Ba3Y2Cu2PtO10 in C2/m
functional: r²SCAN
volume at 300 K: 14.56 Å³/atom
density at 300 K: 6.79 g/cm³
static bulk modulus: 114 GPa
bulk modulus at 0 K: 111 GPa
bulk modulus at 300 K: 108 GPa
heat capacity at constant pressure at 300 K: 380 J/(mol K)
lab value: volume 14.38 Å³/atom (diffraction)

ordered In₀.₅Al₀.₅N in Pmc2₁, no. 26
functional: r²SCAN
volume at 300 K: 12.87 Å³/atom
density at 300 K: 5.48 g/cm³
static bulk modulus: 172 GPa
bulk modulus at 0 K: 168 GPa
bulk modulus at 300 K: 167 GPa
heat capacity at constant pressure at 300 K: 35.0 J/(mol K)

D022 Mn₃Ge
functional: r²SCAN
volume at 300 K: 13.12 Å³/atom
density at 300 K: 7.52 g/cm³
static bulk modulus: 105 GPa
heat capacity at constant pressure at 300 K: 98.0 J/(mol K)
specific heat at 300 K: 0.412 J/(g K)
electrons part of heat capacity: 1.6 J/(mol K)
lab value: Mn3Ge (hexagonal kagome, antiferromagnetic, P63/mmc): bulk modulus 65.9 GPa (single crystal, 300 K, resonant ultrasound spectroscopy)

LaAl₄ in I4/mmm, no. 139
functional: r²SCAN
volume at 300 K: 21.54 Å³/atom
density at 300 K: 3.81 g/cm³
static bulk modulus: 72 GPa
bulk modulus at 0 K: 70 GPa
bulk modulus at 300 K: 68 GPa
heat capacity at constant pressure at 300 K: 117.5 J/(mol K)
lab value: density 4.08 g/cm³ (tetragonal, X-ray density)

MgS₂O₇ in P1̄, no. 2
functional: r²SCAN
volume at 300 K: 13.71 Å³/atom
density at 300 K: 2.43 g/cm³
static bulk modulus: 35 GPa
heat capacity at constant pressure at 300 K: 157 J/(mol K)
specific heat at 300 K: 0.781 J/(g K)

Y₂CoMnO₆ in P2₁/c, no. 14
functional: r²SCAN+U
volume at 300 K: 11.11 Å³/atom
density at 300 K: 5.80 g/cm³
static bulk modulus: 190 GPa
bulk modulus at 0 K: 184 GPa
bulk modulus at 300 K: 182 GPa
heat capacity at constant pressure at 300 K: 197 J/(mol K)

LaY₇O₁₂ in C2/c, no. 15
functional: r²SCAN
volume at 300 K: 15.47 Å³/atom
density at 300 K: 5.11 g/cm³
static bulk modulus: 145 GPa
bulk modulus at 0 K: 142 GPa
bulk modulus at 300 K: 141 GPa
heat capacity at constant pressure at 300 K: 412 J/(mol K)

Sr₂Zr₇O₁₆ in R3̄, no. 148
functional: r²SCAN
volume at 300 K: 12.89 Å³/atom
density at 300 K: 5.51 g/cm³
static bulk modulus: 187 GPa
bulk modulus at 0 K: 182 GPa
bulk modulus at 300 K: 180 GPa
heat capacity at constant pressure at 300 K: 492 J/(mol K)

Ca₂SnO₄ in Pbam, no. 55
functional: r²SCAN
volume at 300 K: 13.19 Å³/atom
density at 300 K: 4.73 g/cm³
static bulk modulus: 132 GPa
bulk modulus at 0 K: 128 GPa
bulk modulus at 300 K: 125 GPa
heat capacity at constant pressure at 300 K: 141.4 J/(mol K)
lab value: volume 13.02 Å³/atom (diffraction), bulk modulus 125 GPa (orthorhombic Pb2PtO4-type, 300 K, high-pressure synchrotron powder XRD)

In2S3 in I41/amd
functional: r²SCAN
volume at 300 K: 24.31 Å³/atom
density at 300 K: 4.45 g/cm³
static bulk modulus: 57 GPa
bulk modulus at 0 K: 56 GPa
bulk modulus at 300 K: 55 GPa
heat capacity at constant pressure at 300 K: 116.0 J/(mol K)
lab value: volume 23.49 Å³/atom (293 K, diffraction), density 4.63 g/cm³, bulk modulus 57 GPa (powder, 300 K, synchrotron X-ray diffraction in a diamond anvil cell), heat capacity 118 J/(mol K) (298.15 K, evaluated compilation)

La₃Ta₂N₆ in I4/mmm, no. 139
functional: r²SCAN
volume at 300 K: 15.34 Å³/atom
density at 300 K: 8.49 g/cm³
static bulk modulus: 171 GPa
bulk modulus at 0 K: 168 GPa
bulk modulus at 300 K: 165 GPa
heat capacity at constant pressure at 300 K: 229 J/(mol K)
lab value: volume 15.38 Å³/atom (293 K, diffraction)

CuAl₃P₂Se₂ in P4̄m2, no. 115
functional: r²SCAN
volume at 300 K: 21.22 Å³/atom
density at 300 K: 3.56 g/cm³
static bulk modulus: 81 GPa
bulk modulus at 0 K: 80 GPa
bulk modulus at 300 K: 79 GPa
heat capacity at constant pressure at 300 K: 174.4 J/(mol K)

tetragonal Fe3B in I-4
functional: r²SCAN
volume at 300 K: 10.00 Å³/atom
density at 300 K: 7.40 g/cm³
static bulk modulus: 196 GPa
bulk modulus at 0 K: 192 GPa
bulk modulus at 300 K: 188 GPa
heat capacity at constant pressure at 300 K: 87.2 J/(mol K)
lab value: density 7.3 g/cm³ (tetragonal)

HfMo2 in Fd-3m
functional: r²SCAN
volume at 300 K: 18.03 Å³/atom
density at 300 K: 11.37 g/cm³
static bulk modulus: 206 GPa
bulk modulus at 0 K: 205 GPa
bulk modulus at 300 K: 203 GPa
heat capacity at constant pressure at 300 K: 72.0 J/(mol K)
lab value: volume 17.93 Å³/atom (diffraction); HfMo2 (phase not stated): density 11.5 g/cm³ (approximate)

ZrMoP in P6̄2m, no. 189
functional: r²SCAN
volume at 300 K: 16.08 Å³/atom
density at 300 K: 7.51 g/cm³
static bulk modulus: 205 GPa
bulk modulus at 0 K: 202 GPa
bulk modulus at 300 K: 200 GPa
heat capacity at constant pressure at 300 K: 68.1 J/(mol K)

AlB2-type ZrB₂
functional: r²SCAN
volume at 300 K: 10.39 Å³/atom
density at 300 K: 6.01 g/cm³
static bulk modulus: 242 GPa
bulk modulus at 0 K: 236 GPa
bulk modulus at 300 K: 234 GPa
heat capacity at constant pressure at 300 K: 48.9 J/(mol K)
lab value: volume 10.18 Å³/atom (diffraction), density 6.09 g/cm³ (AlB2 type, X-ray density), bulk modulus 215 GPa (AlB2 type), heat capacity 11.53 cal/(mol K) (single crystal, 298.15 K)